Simulation summary

Task: estimate the r2SCAN result for Ni6GeP2 (P-62m, hexagonal).
Answer: shear modulus 45 GPa and Young's modulus 126 GPa

Q: What does r²SCAN+rVV10 give for NaSiB6 (Imma, orthorhombic)?
A: The shear modulus is 153 GPa and the Young's modulus is 346 GPa.

Q: What does r2SCAN give for Er3Zn7Ga4 (C2/m, monoclinic)?
A: The shear modulus is 57 GPa and the Young's modulus is 142 GPa.

Q: What does r2SCAN give for Ca2Nb2O7 (P21/c)?
A: The shear modulus is 28 GPa and the Young's modulus is 74 GPa.

Q: What does r2SCAN give for SrCuAl2 (Cmcm, orthorhombic)?
A: The shear modulus is 38.9 GPa, the Young's modulus is 93.8 GPa, the Poisson ratio is 0.21, the density is 3.93 g/cm³, the hydrostatic bulk modulus is 51.6 GPa and the universal anisotropy index is 0.56.

Task: estimate the r2SCAN result for La3Mg3Pt2Au (P-62m, hexagonal).
Answer: shear modulus 25.9 GPa, Young's modulus 69.3 GPa, Poisson ratio 0.34, density 8.28 g/cm³, hydrostatic bulk modulus 71.5 GPa and universal anisotropy index 0.20

Task: estimate the r2SCAN result for HfTi2C3 (P-3m1, trigonal).
Answer: shear modulus 189 GPa, Young's modulus 453 GPa, Poisson ratio 0.20, density 7.85 g/cm³, hydrostatic bulk modulus 253 GPa and universal anisotropy index 0.00

Q: What does r2SCAN give for Ba4In6O13 (Iba2, orthorhombic)?
A: The shear modulus is 50 GPa and the Young's modulus is 132 GPa.

Task: estimate the r2SCAN result for Ca2Rh4GaGe3 (P-4m2, tetragonal).
Answer: shear modulus 38.1 GPa, Young's modulus 104 GPa, Poisson ratio 0.36, density 7.27 g/cm³, hydrostatic bulk modulus 126 GPa and universal anisotropy index 0.28

Task: estimate the r2SCAN result for Nb4AuGeC2 (P-6m2).
Answer: shear modulus 72.2 GPa, Young's modulus 193 GPa, Poisson ratio 0.34, density 9.39 g/cm³, hydrostatic bulk modulus 197 GPa and universal anisotropy index 0.52

Task: estimate the r2SCAN result for TiTaN (P3m1, trigonal).
Answer: shear modulus 133 GPa, Young's modulus 339 GPa, Poisson ratio 0.27, density 10.5 g/cm³, hydrostatic bulk modulus 249 GPa and universal anisotropy index 0.67

Q: What does r²SCAN+U give for Sr2YCo2GaO7 (Ima2, orthorhombic)?
A: The shear modulus is 45.5 GPa, the Young's modulus is 120 GPa, the Poisson ratio is 0.32, the density is 5.40 g/cm³, the hydrostatic bulk modulus is 112 GPa and the universal anisotropy index is 0.62.

Task: estimate the r2SCAN result for ZrO2 (C2/c, monoclinic).
Answer: shear modulus 40 GPa and Young's modulus 108 GPa
Experiment gives ZrO2 (monoclinic, P21/c) a shear modulus of 97 GPa (polycrystal, extrapolated to zero porosity). Experiment gives ZrO2 (phase not stated) a Young's modulus of 210 GPa (ceramic).

Q: What does r²SCAN+rVV10 give for O3-LiTiS2?
A: The shear modulus is 48 GPa and the Young's modulus is 115 GPa.

Task: estimate the r2SCAN result for Cr5Ga (P-3m1, trigonal).
Answer: shear modulus 112 GPa and Young's modulus 250 GPa

Task: estimate the r2SCAN result for Sc2MgSi2 (P4/mbm, tetragonal).
Answer: shear modulus 71.2 GPa, Young's modulus 169 GPa, Poisson ratio 0.19, density 3.04 g/cm³, hydrostatic bulk modulus 90.5 GPa and universal anisotropy index 0.36

Q: What does r²SCAN+U give for VO2(M2) (C2/m, monoclinic)?
A: The shear modulus is 101 GPa, the Young's modulus is 262 GPa, the Poisson ratio is 0.30, the density is 4.65 g/cm³, the hydrostatic bulk modulus is 212 GPa and the universal anisotropy index is 0.54.
Experimentally, it has a density of 4.05 g/cm³ (VO2(B)). Experimentally, VO2 (C2/m) has a bulk modulus of 129.1 GPa (nanostructure, X-ray diffraction in a diamond anvil cell).

Task: estimate the r2SCAN result for Rb3Co(CN)6 (P2_1/c, monoclinic).
Answer: shear modulus 6.0 GPa, Young's modulus 16.2 GPa, Poisson ratio 0.35, density 2.47 g/cm³, hydrostatic bulk modulus 18.0 GPa and universal anisotropy index 1.4

Task: estimate the r²SCAN+rVV10 result for In2GeSe4 (C2/m, monoclinic).
Answer: shear modulus 25 GPa and Young's modulus 64 GPa

Q: What does r2SCAN give for ZrPd9Sn2 (P4/mmm, tetragonal)?
A: The shear modulus is 69.9 GPa, the Young's modulus is 185 GPa, the Poisson ratio is 0.32, the density is 11.1 g/cm³, the hydrostatic bulk modulus is 172 GPa and the universal anisotropy index is 0.26.

Task: estimate the r2SCAN result for Fe4Al3 (I4/mmm, tetragonal).
Answer: shear modulus 75 GPa and Young's modulus 192 GPa

Q: What does r2SCAN give for LaRu2Si2 (I4/mmm, tetragonal)?
A: The shear modulus is 80 GPa and the Young's modulus is 197 GPa.

Q: What does r2SCAN give for Sc2RuZn2 (I4/mmm)?
A: The shear modulus is 52.8 GPa, the Young's modulus is 135 GPa, the Poisson ratio is 0.28, the density is 6.30 g/cm³, the hydrostatic bulk modulus is 98.4 GPa and the universal anisotropy index is 0.83.

Task: estimate the r²SCAN+U result for CoTeO4 (P2_1/c, monoclinic).
Answer: shear modulus 89.3 GPa, Young's modulus 226 GPa, Poisson ratio 0.26, density 6.18 g/cm³, hydrostatic bulk modulus 155 GPa and universal anisotropy index 1.3

Q: What does r2SCAN give for SrNi2P4 (Fddd)?
A: The shear modulus is 56 GPa and the Young's modulus is 145 GPa.

Q: What does r2SCAN give for Fe4CoGa (P4/mmm, tetragonal)?
A: The shear modulus is 57 GPa.

Task: estimate the r2SCAN result for KVO2(HPO4) (Pbca, orthorhombic).
Answer: shear modulus 16.0 GPa, Young's modulus 41.1 GPa, Poisson ratio 0.28, density 2.78 g/cm³, hydrostatic bulk modulus 28.5 GPa and universal anisotropy index 0.80

Q: What does r²SCAN+rVV10 give for SrTb2Se4 (Pnma, orthorhombic)?
A: The shear modulus is 28.6 GPa, the Young's modulus is 73.2 GPa, the Poisson ratio is 0.28, the density is 6.20 g/cm³, the hydrostatic bulk modulus is 53.9 GPa and the universal anisotropy index is 0.30.
In the lab, it shows a density of 6.14 g/cm³ (CaFe2O4 type, X-ray density).

Q: What does r²SCAN+rVV10 give for Rb2AgVSe4 (Fddd, orthorhombic)?
A: The shear modulus is 8.5 GPa, the Young's modulus is 22.2 GPa, the Poisson ratio is 0.31, the density is 4.45 g/cm³, the hydrostatic bulk modulus is 19.0 GPa and the universal anisotropy index is 2.0.

Q: What does r²SCAN+U give for La4Co3MnO12 (P-1)?
A: The shear modulus is 74.2 GPa, the Young's modulus is 193 GPa, the Poisson ratio is 0.30, the density is 6.94 g/cm³, the hydrostatic bulk modulus is 161 GPa and the universal anisotropy index is 0.08.

Task: estimate the r2SCAN result for Ba2CuGa7 (P4mm, tetragonal).
Answer: shear modulus 33.0 GPa, Young's modulus 82.7 GPa, Poisson ratio 0.25, density 6.30 g/cm³, hydrostatic bulk modulus 56.0 GPa and universal anisotropy index 0.17

Q: What does r2SCAN give for RhSnS (P21/c)?
A: The shear modulus is 73.4 GPa, the Young's modulus is 184 GPa, the Poisson ratio is 0.26, the density is 7.49 g/cm³, the hydrostatic bulk modulus is 126 GPa and the universal anisotropy index is 0.37.